Measured properties

formula, source, cell volume V [Å³]
"Y6NiI10 (P-1, 17 atoms per cell, 293 K, diffraction)", experimental, 613
"Li2O (Fm-3m, Z = 4, neutron scattering)", experimental, 98
"RbClO4 (cubic, F-43m, Z = 4, high-temperature phase, above 279 C)", experimental, 456
"PbO2 (plattnerite, P42/mnm, 6 atoms per cell)", experimental, 82
"TaAlNi2 (Fm-3m, Z = 4)", experimental, 212
"ZrB4H16 (P-43m, 21 atoms per cell, 100 K, diffraction)", experimental, 199
"K2Nb5O9 (P4/mmm, Z = 1, X-ray diffraction)", experimental, 207
"TaBe2 (MgCu2 type, Fd-3m, Z = 8)", experimental, 276
"TlVO3 (Pbcm, 20 atoms per cell, X-ray diffraction)", experimental, 332
"Cs2Co3S4 (Ibam, Z = 4, diffraction)", experimental, 890
"NaBrO3 (NaClO3 type, P213, 20 atoms per cell)", experimental, 299
"TmTe2 (Cu2Sb type, P4/nmm, 6 atoms per cell)", experimental, 159
"SbO2 (Pna21, 24 atoms per cell, diffraction)", experimental, 310
"MnO2 (P42/mnm, Z = 2)", experimental, 56
"PbRe2O6 (rhombohedral phase I, R-3m, hexagonal axes, Z = 9, 300 K, hexagonal setting, powder XRD)", experimental, 1040
"Cr2Ge2Te6 (trigonal, R-3, hexagonal axes, 30 atoms per cell, 293 K)", experimental, 830